Calculated properties

compound  space group  case  functional  remark  result  experiment
Mo2Ru3RhSi2  I4mm  -  DFT (r2SCAN)  -  D_calc 10.11 g/cm^3; average nearest-neighbor distance 2.534 Å; lattice parameter along the a axis 4.006 Å; c-axis lattice parameter 13.40 Å; average distance between Ru and its 13 nearest neighbours 2.701 Å; average distance between Rh and its 13 nearest neighbours 2.715 Å  -
FeIn2S4 (iron indium sulfide)  I-42m  -  r2SCAN+rVV10  -  mean local plus induced spin moment per Fe atom 4 μ_B  -
ordered Cs1.5Na0.5CrO4  P-3m1  -  DFT (r2SCAN)  -  distance between the nearest chromium and oxygen atoms 1.62 Å; distance between the nearest sodium and oxygen atoms 2.51 Å; distance between the nearest cesium and oxygen atoms 2.98 Å  -
Ba3WP4  Pbca  -  r2SCAN+rVV10 shifted to the HSE06 gap  -  calculated onset–gap separation (E_onset − E_gap) 0.13 eV; energy at which direct absorption first reaches 10 per micrometre 1.72 eV; 589 nm absorption coefficient due to k-conserving transitions 31 per μm; maximum theoretical PV efficiency for a 0.5-micrometer-thick absorber (direct absorption only) 30.2 %  -
tetragonal strontium titanate  -  diffusion of interstitial Co, +2 charge state, unpaired electrons: 1  hybrid DFT (HSE06)  The search reached its limit of time before it had tried every likely hop, so a lower path is likelier than usual; If the spin changes on the way, to 3 unpaired electrons, the barrier in r2SCAN could be as low as 1.56 eV; If the spin changes on the way, to 3 unpaired electrons, the barrier in HSE06 could be as low as 1.48 eV  migration barrier for 3D diffusion 1.88 eV  -
BaLaIr  P-3m1  -  r2SCAN+rVV10  -  optical dielectric constant (real part, 633 nm) 1.8; imaginary permittivity ε″ at 633 nm 4.2  -
LiNi  R-3m  -  hybrid DFT (HSE06)  -  calculated bandgap 0.00 eV  -
Y3RuBi  P2_1/m  -  r2SCAN+rVV10  -  volume 27.1 A^3/atom  -
Cs4La3YO8  R-3m  -  DFT (r2SCAN)  -  electron effective mass m* 0.57 m0  -
CdBe2Se3  Fdd2  substitutional Fe impurity at the Cd site  r2SCAN with HSE06 band edges  -  trap level Et − Ev (+/0) 0.71 eV; trap depth Ec − Et (+/0) 2.63 eV; trap level Et − Ev (0/-) 2.52 eV; trap depth Ec − Et (0/-) 0.83 eV  -
Ca2Zn3Si  Fmmm  (111) surface, ending in 2 Zn over 2 Ca  DFT (r2SCAN)  -  electron work function 3.30 eV  -
Hf8C5  R-3m  -  DFT (r2SCAN)  metallic, and in good metals electrons carry most of the heat  Pugh's ductility index (B/G) 1.55; longitudinal wave speed cL 5.15 km s⁻¹; shear wave velocity 3.03 km s⁻¹; average speed of sound 3.36 km s⁻¹; Debye temperature (ΘD) 403 K; κ_min 1.0 W m⁻¹ K⁻¹  -
PdPt2Ga2  R-3m  -  DFT (r2SCAN)  -  volume 14.9 A^3/atom  -
Mg3Zn2Ga4  C2/m  -  DFT (r2SCAN)  -  g(EF) 0.25 per eV per atom  -
Ni2Pd3Au  Cmmm  -  DFT (r2SCAN)  doubtful: it includes the strain energy of another functional's geometry  ΔHf 0.03 eV atom⁻¹  -
YRhCuGe2  I-4m2  -  DFT (r2SCAN)  -  absorption cross section per particle volume (C_abs/V) for a small sphere immersed in water, 400 to 700 nm 20 μm²/μm³; absorption cross section per particle volume (C_abs/V) for a small sphere immersed in water, 700 to 1350 nm 7.5 μm²/μm³  -
SiSe2  P21/c  interstitial Se  r2SCAN+rVV10 with HSE06 band edges  -  emission FWHM at room temperature for hole capture in charge state -1 0.57 eV  -
Hg5ZnSe5Te  Pmm2  -  PBEsol+D3  -  volume 28.6 A^3/atom  -
ZnGeS2  P3m1  -  DFT (r2SCAN)  -  D_calc 4.06 g/cm^3; ΔE vs. competing phases 118 meV per atom; cohesive energy 3.34 eV atom⁻¹  -
CsZn5Cl11  C2/m  -  r2SCAN+rVV10 shifted to the HSE06 gap  -  long-wavelength limit of the optical refractive index n∞ 1.78; high-frequency dielectric constant 3.17; index of refraction n for 589 nm light 1.81; optical anisotropy Δn in the long-wavelength limit 0.052; birefringence value (Δn) at λ = 589 nm 0.055; Abbe value 41  -
Ca16La7ZnSb8O48  P1  -  r2SCANh  -  volume 13.8 A^3/atom  -
MoFe2Al  Fm-3m  -  DFT (r2SCAN)  not the ground state; doubtful  lowest ω_opt(Γ) (< 0 if imaginary) 169.3 cm^-1  -
La2Ni4GeP3  P4mm  -  PBEsol+DMFT at 600 K with a fixed double counting  -  proportion of states on the magnetic ions at the poorer edge of the DMFT band gap, defined as 0 if the gap is absent or set by a broad band 0.00 %  -
ordered CuAlTe0.5Se1.5  C2  substitutional F impurity at the Se site, Wyckoff 4c, x = 0.25, y = 0.26, z = 0.75  r2SCAN with HSE06 band edges  -  ZPL for capture of a valence-band hole (initial charge state -1) 1.38 eV; relaxation energy for hole capture in charge state -1 0.30 eV; ⟨ħω⟩ (h⁺ capture, initial q = -1) 24 meV; S (Huang–Rhys, lower bound) for h⁺ capture at q = -1 12.7; classical activation energy for non-radiative capture of a hole by the defect with charge -1 0.97 eV; peak emission energy Eem for hole capture at charge -1 (if radiative) 1.08 eV  -
HfRh3Ge2  P6_3/mmc  -  DFT (r2SCAN)  -  Drude plasma energy ħΩ_p 3.92 eV; root mean square (RMS) electron velocity on the Fermi surface 5.93 ×10⁵ m/s; ρλ 19.8 ×10⁻¹⁶ Ω m²; lowest plasma frequency ωp 2.28 eV; largest principal plasma frequency 4.53 eV; resistivity–mean free path product along the best axis 15.2 ×10⁻¹⁶ Ω m²  -
InGaS3  Cmc21  +0.5% uniaxial strain along [001]  r2SCAN+D3(BJ)  -  lattice parameter along the a axis 3.758 Å; unit-cell edge length b 19.18 Å; c-axis lattice parameter 6.184 Å; D_calc 4.183 g/cm^3; average nearest-neighbor distance 2.329 Å; shortest center-to-vertex distance in the In coordination polyhedron 2.544 Å  InGaS3 (Cmc21): a = 3.811, b = 19.06, c = 6.194 Å (on the paper's own axes)
cubic Si(100) grown on tetragonal ZnSiAs2(100), fit 2  -  -  r2SCAN+rVV10  this method missed its lab check  valence band offset ΔEv (positive if lower in the substrate) -0.28 eV; conduction band offset ΔEc (positive if lower in the substrate) -0.86 eV  -
BaAg2GeS4  I-42m  -  hybrid DFT (HSE06)  -  calculated bandgap 1.65 eV  band gap 2.02 eV (powder, UV-Vis-NIR diffuse reflectance)
ordered Ba0.5Ca0.5AgIn  P-3m1  -  DFT (r2SCAN)  -  ΔHf -0.43 eV atom⁻¹  -
ordered TlOCl0.5Br0.5  Pmm2  2D form, 2-layer-thick film  LAK  doubtful  E_vac − E_CBM 6.67 eV  -
BiInO2  P63/mmc  -  DFT (r2SCAN)  -  calculated fundamental gap including spin–orbit effects 0.00 eV  -
RaAl2O(BO3)2  R32  -  DFT (r2SCAN)  -  electron density-of-states effective mass 0.51 m0; effective density of states at the conduction band edge at room temperature 9.1e+18 per cm³; energy separation to the next conduction band 1.59 eV; hole effective mass mh* 2.3 m0; hole DOS effective mass 3.7 m0; effective density of states at the valence band edge at room temperature 1.8e+20 per cm³  -